Calculated properties

Crystal, Space group, System, Functional, Remark, Result, expt.
Y4Pd12Al, Im-3m, -, r2SCAN, -, ΔE_hull 0.0 meV/atom; cohesive energy per atom 5.01 eV atom⁻¹; DOS at EF 0.12 per eV per atom; band value of the electronic specific heat coefficient 4.9 mJ/(mol K²); crystal density 9.36 g/cm³, -
BaRh2Zn, C2/m, -, PBEsol+DMFT, -, γ 6.556 mJ/(mol K²), -
Ga2Pt2Te5, "C2/m, monoclinic", -, "PET-MAD, harmonic, on a structure that the potential relaxed and DFT didn't", -, upper edge divided by lower edge of the lowest-frequency gap in the phonon spectrum computed with a machine-learning force field (1 without a gap) 1.32; zero-point energy from a machine-learned potential 22.3 meV/atom; harmonic lattice entropy at 298 K from ML force field phonons 380.7 J/(mol K), -
Cu2RhMg, "F-43m, cubic", -, r2SCAN, -, ΔE_hull 90 meV/atom; cohesive energy per atom 3.88 eV atom⁻¹; DOS at EF 0.23 per eV per atom; band value of the electronic specific heat coefficient 2.20 mJ/(mol K²); crystal density 7.97 g/cm³, -
CdZr2N, "P63/mmc, hexagonal", -, "r2SCAN, harmonic", -, high-to-low edge ratio of the lowest-lying vibrational band gap at the r2SCAN level (1 if no gap opens) 1.73; r2SCAN-calculated energy of zero-point motion 43.3 meV/atom; harmonic vibrational entropy at 298 K from r2SCAN 116.0 J/(mol K), -
amorphous Mo41B40W19, -, -, r2SCAN, a learned potential made the glass, vibrational contribution to the entropy at 300 K 2.74 k_B per atom; zero-point energy per atom 60.3 meV/atom, -
TiCoNiAl2, Pm, 1 + 1 superlattice, PBEsol+DMFT, -, γ 19.210 mJ/(mol K²), -
TiAl3, P63/mmc, -, PBEsol+DMFT, -, γ 6.520 mJ/(mol K²), -
FeLa3O6, "Cmc21, orthorhombic", element: O, "harmonic phonons (r2SCAN, with PBEsol+U's Born charges)", -, high-to-low edge ratio of the lowest-lying vibrational band gap at the r2SCAN level (1 if no gap opens) 1.07; r2SCAN-calculated energy of zero-point motion 52.9 meV/atom; harmonic vibrational entropy at 298 K from r2SCAN 239 J/(mol K); harmonic heat capacity at 298 K by r2SCAN 208 J/(mol K); oxygen phonon band centre ωav (r2SCAN) 360 1/cm; mean force constant of O (r2SCAN) 141 N/m, -
Co3Rh2, "I4/mmm, tetragonal", -, PBEsol+DMFT, -, γ 62.05 mJ/(mol K²), -
VMn2O6, "P42/mnm, tetragonal", -, r2SCAN+U, -, vib. entropy (50 K) 1.8 J/(mol K); vib. entropy (100 K) 17.1 J/(mol K); vib. entropy (200 K) 70.2 J/(mol K); vib. entropy (298 K) 125.1 J/(mol K); vib. entropy (600 K) 254.7 J/(mol K); vib. entropy (1000 K) 362.7 J/(mol K), -
In9Ag2Y3, "Immm, orthorhombic", -, r2SCAN, -, ΔE_hull 83 meV/atom; cohesive energy per atom 3.21 eV atom⁻¹; DOS at EF 0.40 per eV per atom; band value of the electronic specific heat coefficient 13.2 mJ/(mol K²); crystal density 7.45 g/cm³, -
Ca(VO)2(PO4)2, Fdd2, -, r2SCAN+U, -, isochoric heat capacity CV at T = 50 K 26 J/(mol K); isochoric heat capacity CV at T = 100 K 92 J/(mol K); isochoric heat capacity CV at T = 200 K 190 J/(mol K); isochoric heat capacity CV at T = 298 K 248 J/(mol K); isochoric heat capacity CV at T = 600 K 326 J/(mol K); isochoric heat capacity CV at T = 1000 K 354 J/(mol K), -
GaTi4MgN2, "P-6m2, hexagonal", -, r2SCAN, -, ΔE_hull 60 meV/atom; cohesive energy per atom 5.28 eV atom⁻¹; DOS at EF 0.55 per eV per atom; band value of the electronic specific heat coefficient 10.32 mJ/(mol K²); crystal density 4.74 g/cm³, -
BiLa6As2S3, "C2/m, monoclinic", -, r2SCAN+rVV10, -, ΔE_hull 41 meV/atom; cohesive energy per atom 5.65 eV atom⁻¹; DOS at EF 0.39 per eV per atom; band value of the electronic specific heat coefficient 11.0 mJ/(mol K²); crystal density 6.27 g/cm³; ΔHf (incl. SOC) -2.039 eV atom⁻¹, -
NiRh2Lu, "P4/mmm, tetragonal", on the lattice of LuPt2Ni, PBEsol+DMFT, -, γ 16.500 mJ/(mol K²), -
ZnNiLaN, "P4/nmm, tetragonal", -, r2SCAN, -, ΔE_hull 62 meV/atom; cohesive energy per atom 4.54 eV atom⁻¹; DOS at EF 0.20 per eV per atom; band value of the electronic specific heat coefficient 1.92 mJ/(mol K²); crystal density 7.13 g/cm³, -
TaAl, P63/mmc, -, r2SCAN, -, absolute entropy at 298.15 K 59.42 J/(mol K), -
Au4Mo, "C2/m, monoclinic", -1% biaxial strain in the (010) plane, PBEsol+DMFT, -, γ 28.330 mJ/(mol K²), -
ZnCoPtZr, "I-4m2, tetragonal", -, PBEsol+DMFT, -, γ 24.920 mJ/(mol K²), -
Zr2HfGeO8, "C2/m, monoclinic", -, PET-OMAD-S (machine-learned potential), -, lowest optical phonon frequency at Γ (imaginary shown as negative) 78.96 1/cm; coefficient of linear expansion at 300 K averaged over the three principal axes 4.963 ×10⁻⁶ K⁻¹; Grüneisen constant γ at 300 K 1.111; isobaric heat capacity Cp at T = 300 K 231.6 J/(mol K); absolute entropy at 298.15 K 225.4 J/(mol K), -
AlCd2AgO4, "I-42m, tetragonal", -, r2SCAN, -, isochoric heat capacity CV at T = 50 K 52.0 J/(mol K); isochoric heat capacity CV at T = 100 K 85.6 J/(mol K); isochoric heat capacity CV at T = 200 K 132.8 J/(mol K); isochoric heat capacity CV at T = 298 K 158.4 J/(mol K); isochoric heat capacity CV at T = 600 K 186.4 J/(mol K); isochoric heat capacity CV at T = 1000 K 194.4 J/(mol K), -
CoSi, Immm, -, PBEsol+DMFT, -, γ 4.020 mJ/(mol K²), "CoSi (P213): Sommerfeld coefficient = 1 mJ/(mol K²) (at a low temperature, from the heat capacity, on a single crystal)"
GaNbSi, "Cmcm, orthorhombic", -, "r2SCAN, harmonic, at constant volume", -, harmonic heat capacity at 298 K by r2SCAN 66.6 J/(mol K), -
V2FeO4, "I41/a, tetragonal", -, r2SCAN+U, -, vib. entropy (50 K) 5.6 J/(mol K); vib. entropy (100 K) 24.5 J/(mol K); vib. entropy (200 K) 74.9 J/(mol K); vib. entropy (298 K) 122.5 J/(mol K); vib. entropy (600 K) 227.5 J/(mol K); vib. entropy (1000 K) 312.2 J/(mol K), V2FeO4 (Fd-3m): standard entropy = 37.5 cal/(mol K) (298 K)
Zn5Au6Pd, "Cmmm, orthorhombic", -, r2SCAN, -, ΔE_hull 24 meV/atom; cohesive energy per atom 2.91 eV atom⁻¹; DOS at EF 0.29 per eV per atom; band value of the electronic specific heat coefficient 8.0 mJ/(mol K²); crystal density 14.15 g/cm³; ΔHf (incl. SOC) -0.250 eV atom⁻¹, -
AuAgTi6, "Pm-3, cubic", -, PBEsol+DMFT, -, γ 23.000 mJ/(mol K²), -
CuCaAs2O7, "P21/c, monoclinic", -, r2SCAN, -, vib. entropy (50 K) 14 J/(mol K); vib. entropy (100 K) 56 J/(mol K); vib. entropy (200 K) 144 J/(mol K); vib. entropy (298 K) 218 J/(mol K); vib. entropy (600 K) 377 J/(mol K); vib. entropy (1000 K) 508 J/(mol K), -
rock-salt yttrium arsenide (YAs), "Fm-3m, cubic", -, PBEsol, -, coefficient of linear expansion at 300 K averaged over the three principal axes 9.814 ×10⁻⁶ K⁻¹; Grüneisen constant γ at 300 K 1.464; isobaric heat capacity Cp at T = 300 K 48.04 J/(mol K); absolute entropy at 298.15 K 67.10 J/(mol K), -
Zr4Ti3, P63/m, -, r2SCAN, -, ΔE_hull 49 meV/atom; cohesive energy per atom 5.21 eV atom⁻¹; DOS at EF 0.97 per eV per atom; band value of the electronic specific heat coefficient 15.96 mJ/(mol K²); crystal density 5.79 g/cm³, -
amorphous IZO (In:Zn = 56:44), -, -, r2SCAN+rVV10, a learned potential made the glass, vibrational contribution to the entropy at 300 K 2.78 k_B per atom; zero-point energy per atom 58.4 meV/atom, -
In2Ba2As3, "C2/m, monoclinic", -, r2SCAN+rVV10, -, ΔE_hull 76 meV/atom; cohesive energy per atom 3.61 eV atom⁻¹; DOS at EF 0.07 per eV per atom; band value of the electronic specific heat coefficient 1.19 mJ/(mol K²); crystal density 5.70 g/cm³, -